TiCoAl (space group P-62m) by DFT-LDA (remark: doubtful: it includes the strain energy of another functional's geometry) → formation enthalpy -0.57 eV atom⁻¹
cubic Ba2CaWO6 by r²SCAN → atomic volume 14.8 A^3/atom [measured: Ba2CaWO6 (I4/m): volume 14.76 Å³/atom (diffraction)]
SrNb2O6(011) [P21/c] on a Cu2CdSiS4(010) [Pmn21] substrate by r2SCAN+rVV10 with HSE06 band edges → valence band offset ΔEv (positive if lower in Cu2CdSiS4) -1.56 eV, conduction band offset ΔEc (positive if lower in Cu2CdSiS4) 0.594 eV
tetragonal Ce2OsRhAs2O2 (space group P-4m2) by r²SCAN → average Bader volume of Ce 18.2 Å3, average Bader volume of Os 19.7 Å3, average Bader volume of Rh 17.4 Å3, average Bader volume of As 19.9 Å3, average Bader volume of O 12.7 Å3
triclinic ZrSnPt2Se8 (space group P1) by PBE0 (remark: doubtful: it includes the strain energy of another functional's geometry) → E − E(P2/m ordering) -18.61 meV/atom
tetragonal BaMnRuP2 (100) (space group I-4m2), 3.9 Å slab by GGA-PBEsol → E_surf 1.43 J/m2
cubic Ti4Zn2O (space group Fd-3m) by r²SCAN → magnetization M 0.00 μB per atom
rhombohedral GaAlF6 (space group R-3), Ga_{i} by DD-RSH-CAM → (3+/+) transition level above the valence band 8.20 eV, (3+/+) transition level below the conduction band 5.44 eV
orthorhombic TiSi (111) (space group Cmcm), top layer Si, then Ti by r²SCAN → E_surf 1.59 J/m2
orthorhombic BaAgO2 (space group Cmmm) by r²SCAN → atomic volume 16.7 A^3/atom
orthorhombic YSc4S6 (space group Cmcm) by r²SCAN → formation enthalpy -2.22 eV atom⁻¹
tetragonal YScRuIn (space group P4mm) by r²SCAN → volume-normalized absorption cross section of a small nanosphere in water (400–700 nm) 15 μm²/μm³, volume-normalized absorption cross section of a small nanosphere in water (700–1350 nm) 4.9 μm²/μm³